FeB (Pnma, 8 atoms per cell, powder, room-temperature XRD) by measurement -> unit cell volume 65.99 Å³
Cs2AgInBr6 (cubic double perovskite, Fm-3m, 40 atoms per cell, powder, XRD) by measurement -> unit cell volume 1331 Å³
MgP2H14C4N2O10 (P21, 66 atoms per cell, 293 K, diffraction) by measurement -> unit cell volume 584 Å³
Ba4B2N4O (Cmce, Z = 4, diffraction) by measurement -> unit cell volume 840.6 Å³
GdTlS2 (R-3m, hexagonal axes, Z = 3, diffraction) by measurement -> unit cell volume 317.9 Å³
NaY(WO4)2 (alloy, I-4, Z = 2, X-ray diffraction) by measurement -> unit cell volume 305 Å³
K2Pb(SO4)2 (trigonal, R-3m, hexagonal axes, 39 atoms per cell, powder) by measurement -> unit cell volume 546 Å³
TlInSiS4 (Pnma, 56 atoms per cell, diffraction) by measurement -> unit cell volume 1457 Å³
Cu2FeGeS4 (briartite, I-42m, Z = 2) by measurement -> unit cell volume 298 Å³
Ba2TiSi2O8 (P4bm, 26 atoms per cell, diffraction) by measurement -> unit cell volume 378.1 Å³
Ti2Ni (Fd-3m, Z = 32) by measurement -> unit cell volume 1443 Å³
LiMnO2 (I41/amd, Z = 8, diffraction) by measurement -> unit cell volume 295.1 Å³
ThH18S2O17 (P21/m, Z = 2, 298 K, diffraction) by measurement -> unit cell volume 704.5 Å³
EuSe (rock-salt, Fm-3m, Z = 4) by measurement -> unit cell volume 234.9 Å³
Cs3Tl2Cl9 (K7_2 type, R-3c, hexagonal axes, 84 atoms per cell) by measurement -> unit cell volume 2616 Å³
RbVCl3 (P63/mmc, Z = 2, diffraction) by measurement -> unit cell volume 257.7 Å³
Sr3MgNb2O9 (hexagonal perovskite, P-3m1, 15 atoms per cell, ceramic, 298 K) by measurement -> unit cell volume 190.5 Å³
CrB2 (P6/mmm, Z = 1, polycrystal, X-ray diffraction) by measurement -> unit cell volume 23.48 Å³
CaGa2O4 (Pna21, 56 atoms per cell, diffraction) by measurement -> unit cell volume 710.9 Å³
Rb3NiF7 (K3SiF7 type, P4/mbm, Z = 2) by measurement -> unit cell volume 372.8 Å³
NaSmP2H4CO7 (P21/c, 64 atoms per cell, 100 K, diffraction) by measurement -> unit cell volume 674.2 Å³
Na2Ga2GeS6 (Fdd2, 88 atoms per cell, single crystal, 293 K, single-crystal X-ray diffraction) by measurement -> unit cell volume 2051 Å³
K2OsNCl5 (Pnma, 36 atoms per cell, diffraction) by measurement -> unit cell volume 893.6 Å³
HfPbO3 (Pbam, 40 atoms per cell, single crystal, 295 K, single-crystal X-ray diffraction) by measurement -> unit cell volume 559.6 Å³
CsWCl6 (C2/c, Z = 4, diffraction) by measurement -> unit cell volume 917.7 Å³
C26H22Cl2IrN6 (P-1, 57 atoms per cell, 298 K, diffraction) by measurement -> unit cell volume 633.4 Å³
DyH9C5N2O8 (C2221, Z = 4, 296 K, diffraction) by measurement -> unit cell volume 1046 Å³
La3Ru8B6 (Ca3Rh8B6-type orthorhombic, Fmmm, Z = 4, powder XRD) by measurement -> unit cell volume 956.9 Å³
Co (hcp, P63/mmc, 2 atoms per cell) by measurement -> unit cell volume 21.98 Å³
CaSiSnO5 (C2/c, 32 atoms per cell, 300 K, diffraction) by measurement -> unit cell volume 388.2 Å³
Cs2CuCl4 (Pnma, 28 atoms per cell, powder XRD) by measurement -> unit cell volume 919.8 Å³
Sr3Al2O6 (cubic, Pa-3, 264 atoms per cell) by measurement -> unit cell volume 3986 Å³